| formula | symmetry | observed | functional | result |
|---|---|---|---|---|
| KVP₂O₇ | P2₁/c, #14 | - | r²SCAN+U | average electron effective mass 10.00 m_e |
| NaCl-type HgSe | - | HgSe (F-43m): shear modulus = 14.8 GPa (isotropic average of measured elastic constants), Poisson's ratio = 0.361 (isotropic average of measured elastic constants), density = 8.245 g/cm³ (298 K); HgSe (zincblende, F-43m): bulk modulus = 51.7 GPa | r2SCAN | shear modulus 16.7 GPa; E 46.2 GPa; Poisson's ratio ν 0.39; ρ_calc 9.83 g/cc; modulus of hydrostatic compression 67.1 GPa; universal anisotropy 0.35 |
| K₄NaLiB₂P₄ | Cm, #8 | - | PBEsol+D3 | orientationally averaged effective hole mass (harmonic average) 1.029 m_e |
| Cu₃Co₄O₇ | R3m, #160 | - | r2SCAN | formation energy per atom -1.08 eV/atom |